Simulation summary

## (102̄)-oriented As4 Li1 Mg1 Y3 surface (space group P2/m)
r2SCAN+rVV10 results
surface energy: 0.9 J m-2

## Ge1 Mn1 (space group P2₁3), up-up-down-down antiferromagnetic order
AM05 results
DOS within ~0.2 eV of EF: 1.156 states/eV per atom
maximum atom-resolved spin moment: 0.919 Bohr magnetons
measured: Ge1 Mn1 (B20, P213): ordered moment 1.81 μB (for Mn, neutron powder diffraction)

## BeTe(110) (F4̄3m)/Ga₂AsP(112) (P4̄m2) [zincblende (110)] interface, coincidence cell 2
HSE results
remark: not checked against measurements
barrier height for holes going from BeTe to Ga₂AsP: 0.07 eV
barrier height for electrons going from Ga₂AsP to BeTe: 0.68 eV

## NiPtBi3 (space group P21/m)
GGA-PBEsol results
V/N: 23 Å^3/atom

## O1 S2 Tb2 (space group P2₁/c)
r²SCAN results
m*_DOS (electrons): 4.6 mₑ
conduction band effective density of states Nc at 300 K: 2.4e+20 cm⁻³
energy of the next conduction band above the lowest one: 0.00 eV
mh*: 1.1 mₑ
density-of-states mass md* for holes: 1.3 mₑ
hole effective density of states (Nv) at 300 K: 3.9e+19 cm⁻³

## C₁₇H₁₅N₅O₂ (space group P1)
HSE results
computed lowest direct bandgap: 2.89 eV
computed energy gap including spin-orbit interaction: 2.84 eV

## orthorhombic RuTe₂, hole-type charge carriers
r2SCAN with spin–orbit coupling results
remark: The undoped crystal's own electrons and holes change the coefficient by 10 μV/K or more up to 10¹⁸ per cm³ at 600 K and up to 10¹⁹ at 900 K, and the second set's often at heavier doping and lower temperature too. Those values hang on the gap, and on giving electrons and holes the same relaxation time. r2SCAN usually makes a gap too narrow. HSE06 gives these bands a gap of 0.97 eV
Seebeck coefficient (1e+18 cm⁻³ doping, 900 K): 66 uV/K
Seebeck coefficient (1e+19 cm⁻³ doping, 900 K): 225 uV/K
Seebeck coefficient (1e+20 cm⁻³ doping, 900 K): 229 uV/K
Seebeck coefficient (1e+21 cm⁻³ doping, 900 K): 117 uV/K

## In4 Na1 S8 Y1 (space group R3m)
HSE results
computed lowest direct bandgap: 1.46 eV
computed energy gap including spin-orbit interaction: 1.44 eV

## AgBi(SeO4)2 (space group I-4)
HSE results
electronic contribution to the dielectric constant: 4.21
refractive index (RI): 2.05
birefringence Δn: 0.039
reflectance in the transparent region below the gap: 0.119
electronic polarizability: 19.0 Å³ per formula unit

## Ag1 Cl2 S1 Sb1 (space group Cmcm)
r2SCAN+rVV10 results
electron effective mass along a: 0.18 mₑ
conduction-band effective mass along c: 0.41 mₑ
conduction-band effective mass along b: 8.0 mₑ

## C2 Nb3 (space group P4/mbm)
HSE results
DOS within ~0.4 eV of EF: 0.347 states/eV per atom
isotropic shear modulus μ (Hill approximation): 159.6 GPa
VRH Young's modulus: 403.9 GPa
second-order elastic constant C11: 505.6 GPa
second-order elastic constant C12: 192.3 GPa
second-order elastic constant C13: 176.1 GPa

## Se1 Sn2 Te1 (space group P4/mmm)
PET-OMat-S (machine-learned potential) results
E_f: -0.3 eV/atom

## Ba3 O7 Ru1 Sn1 (space group I4mm)
r²SCAN results
hydrostatic bulk modulus: 127 GPa

## CrVMoO6 (space group P42nm)
r2SCAN+U results
magnetisation μ0M: 0.63 T

## Se1 Sn4 Te3 (space group Cmmm)
r2SCAN+rVV10 results
Vzz at the Se nucleus: -1.89 ×10²¹ V/m²
η of the EFG at Se: 0.76

## NbPt9In2 (space group P4/mmm)
r²SCAN results
mean atoms-in-molecules (AIM) basin volume for Nb: 11.4 Å3
mean atoms-in-molecules (AIM) basin volume for Pt: 17.2 Å3
mean atoms-in-molecules (AIM) basin volume for In: 13.0 Å3